First-principles data

VSrN₂ (space group P4/nmm) by r2SCAN -> maximum local magnetic moment 0.64 Bohr magnetons, spontaneous magnetization 0.00 T, energy of the lowest non-ferromagnetic order relative to the ferromagnetic state -15 meV per magnetic atom
Ga4AlSb3As2 (space group Imm2) by LDA -> ΔH_f -0.20 eV/atom
Pd₄TiSc₃Sb₄ (space group P4̄3m) by r²SCAN+rVV10 -> mass per unit volume 7.31 g/cm³, ΔE vs. competing phases 30 meV per atom, cohesive energy of the solid 4.86 eV/atom, density of states at the Fermi level 0.38 per eV per atom
Ni₃Ce₇ (space group P6₃mc) by r2SCAN -> average volume of cerium atoms by Bader partitioning 25.9 Å³, average volume of nickel atoms by Bader partitioning 21.9 Å³
C11b PdTi₂, neutral vacancy on the palladium sublattice, Pd-rich limit by r2SCAN -> formation energy without structural relaxation 2.50 eV, ΔM_net 0.0 Bohr magnetons
Pt₃NiLa₂Si₄ (space group P4̄m2) by r2SCAN -> average volume per atom 17.9 Å^3/atom
MnWO₇Se (space group P2₁/c) by r²SCAN+U+rVV10 (remark: the magnetic order is undecided) -> maximum local magnetic moment 2.55 Bohr magnetons, spontaneous magnetization 0.29 T, energy of the lowest non-ferromagnetic order relative to the ferromagnetic state 0.0 meV per magnetic atom
In₃AgLa₂ (space group Cm) by r2SCAN -> mean Bader effective charge Q_B of La 1.37 e, mean Bader effective charge Q_B of Ag -0.82 e, mean Bader effective charge Q_B of In -0.64 e
ordered Sc₀.₇₅Ga₀.₂₅N (space group Cmmm), neutral scandium antisite on the gallium site, 32 atoms per supercell, pure elements as reference by r2SCAN -> formation enthalpy -4.21 eV
BiSnTi₄N₂ (space group P6̄m2) by r2SCAN -> Ti 3d PDOS per atom integrated over occupied states 2.8, normalized first moment of the occupied Ti 3d projected density of states about E_F -2.45 eV, Sn 5s PDOS per atom integrated over occupied states 1.5, normalized first moment of the occupied Sn 5s projected density of states about E_F -7.73 eV, Sn 5p PDOS per atom integrated over occupied states 2.9, normalized first moment of the occupied Sn 5p projected density of states about E_F -3.38 eV
Co₄Rh₃ (space group R3̄m), (112̄0) surface plane, 6.5 Å thick by PET-OMat-S (machine-learned potential) -> specific surface energy 2.28 J/m^2
SrNiGe3 (space group I4mm) by r2SCAN (remark: metallic, and in good metals electrons carry most of the heat) -> Wiedemann–Franz electronic thermal conductivity at 300 K 36 W m⁻¹ K⁻¹, B/G ratio 1.84, longitudinal acoustic velocity 4.76 km s⁻¹, transverse elastic wave velocity v_t 2.67 km s⁻¹, mean sound speed 2.97 km s⁻¹, Debye temperature (Θ_D) 332 K, theoretical minimum κ_L 0.79 W m⁻¹ K⁻¹
high-temperature BaSiO₃, (001) surface plane, top layer O, then Ba, from the bulk band edges by HSE06 -> surface IP 6.28 eV
SnBa₂CsS₄Cl (space group P2₁/c) by r²SCAN+rVV10 -> average volume per atom 30.7 Å^3/atom [measured: volume 30.44 Å³/atom (153 K, diffraction)]
ordered Zn₀.₇₅Hg₀.₂₅Se (space group Cm) by PBEsol -> average electron effective mass 0.05 m₀
Cu2GeTe3 (space group Imm2) by r²SCAN+rVV10 -> interband ε_2 at 3 eV 9.8, interband ε_2 at 5 eV 8.3
Cu₄ScY₃ (space group P4/mmm) by r2SCAN (remark: metallic, and in good metals electrons carry most of the heat) -> B/G ratio 2.04, longitudinal acoustic velocity 4.69 km s⁻¹, transverse elastic wave velocity v_t 2.55 km s⁻¹, mean sound speed 2.85 km s⁻¹, Debye temperature (Θ_D) 313 K, theoretical minimum κ_L 0.74 W m⁻¹ K⁻¹
Al₂Ca₂Se₅ (space group P3̄m1), (0001)-plane biaxial strain: +1% by HISS -> computed minimum direct energy gap 2.095 eV
WPbO₃ (space group Pm3̄m) by PBEsol -> lowest zone-centre optic mode frequency (negative when imaginary) 62.81 1/cm
Sc₆O₄Se₅ (space group C2/m), (601̄) surface plane by r²SCAN+rVV10 -> specific surface energy 0.74 J/m^2
In₅Ir₂Sr (space group Immm) by r2SCAN -> Sr 4d partial density of states at the Fermi level per eV per Sr atom 0.30, Ir 5d partial density of states at the Fermi level per eV per Ir atom 0.59, In 5s partial density of states at the Fermi level per eV per In atom 0.043, In 5p partial density of states at the Fermi level per eV per In atom 0.35
Ga₂In₂Au₄Ca₃ (space group P3̄m1) by r2SCAN -> spectral extent of optical hyperbolicity 0.00 eV, ⟨ε_2^inter⟩ (800–2500 nm) 27
Rb₃TaO₈ (space group I4̄2m) by r2SCAN -> shortest O–O distance 1.49 Å, first-neighbor distance r(Ta–O) 2.00 Å, first-neighbor distance r(Rb–O) 2.81 Å
SnPt₈ (space group I4/mmm), (110)-plane biaxial strain: +1.6% by GFN1-xTB (tight binding) -> average volume per atom 16.7 Å^3/atom
SnNbS2 (space group P63/mmc), (10-11) surface, ending in half a plane of Sn over S by r2SCAN -> work function 4.46 eV
WCo4Rh4 (space group Cm), +2% biaxial strain in the (100) plane by HSE12 (remark: doubtful: the run may have ended in a false, metastable or unconverged electronic or spin state) -> DOS within ~0.2 eV of E_F 0.343 states/eV per atom, DOS spin polarization near E_F -29.97 %, highest spin moment of any atom 2.450 Bohr magnetons
SnPtRh₆ (space group C2/m) by HSE06 -> computed band gap E_g 0.00 eV
Sn₄Cu₄Gd₃ (space group Immm), 155Gd Mössbauer effect by r2SCAN -> average isomer shift relative to the SmPd₃ source 0.56 mm/s
alpha-MgSO₄, for T = 600 K by r2SCAN -> frequency at 50% cumulative lattice thermal conductivity for 100 nm grains 128 1/cm, frequency at 90% cumulative lattice thermal conductivity for 100 nm grains 321 1/cm
Be₃SiPS₂Cl₃ (space group I2₁2₁2₁) by an optimally tuned hybrid (PBE-based) -> computed E_g^dir − E_g (optimally tuned hybrid) 0.10 eV, tuned short-range Hartree–Fock exchange fraction 28.3 %, mean-square spread of the Wannier orbital chosen for optimal tuning 2.42 Å²
LiBeCrP₂O₈ (space group P3) by r²SCAN+U -> ΔH_f -2.57 eV/atom
NaAlGe2P4 (space group I-4) by r2SCAN -> E_b (hydrogenic donor) 26.4 meV, effective Bohr radius of a hydrogenic donor 23.1 Å, ε_static (point-charge screening) 11.7